- CuPN2 (I-42d): r2SCAN calculated band gap 2.13 eV
- ordered Cd0.5Zn0.5Te (Amm2): HSEsol calculated band gap 0.00 eV
- P63/mmc Mg(0001) on P63/mmc SrAgP(10-12), fit 2: r2SCAN+rVV10 (remark: this method failed a lab check: work of separation) ideal work of separation (W_sep) 1.18 J/m²
- LiVO2(TeO3) (P212121): r2SCAN centre wavenumber of the strongest Raman band 775 1/cm, area fraction of the most intense Raman line in per cent 13, scattering efficiency of the most intense Raman band 680 ×10⁻⁹ per cm per sr, Raman efficiency (total) 5200 ×10⁻⁹ per cm per sr, average high-frequency dielectric constant ε∞ 4.39
- icosahedral boron arsenide (B6As): r2SCAN compression modulus 191 GPa [measured: bulk modulus 150 GPa (powder, 300 K, synchrotron X-ray diffraction in a diamond anvil cell)]
- Zr6IrPt (I4/mmm): r2SCAN average QTAIM atomic volume of Zr 18.9 Å³, average QTAIM atomic volume of Ir 25.6 Å³, average QTAIM atomic volume of Pt 24.8 Å³
- SiCl2 (Pnma): r2SCAN+rVV10 n-type DOS effective mass 1.1 mₑ, effective density of states in the conduction band at 300 K 2.9e+19 cm⁻³, energy separation between the two lowest conduction bands 0.00 eV, hole mass 0.66 mₑ, hole DOS effective mass 2.9 mₑ, effective density of states for holes at T = 300 K 1.3e+20 cm⁻³
- Lu2O2Se (P63/mmc): HSE06 calculated band gap 3.03 eV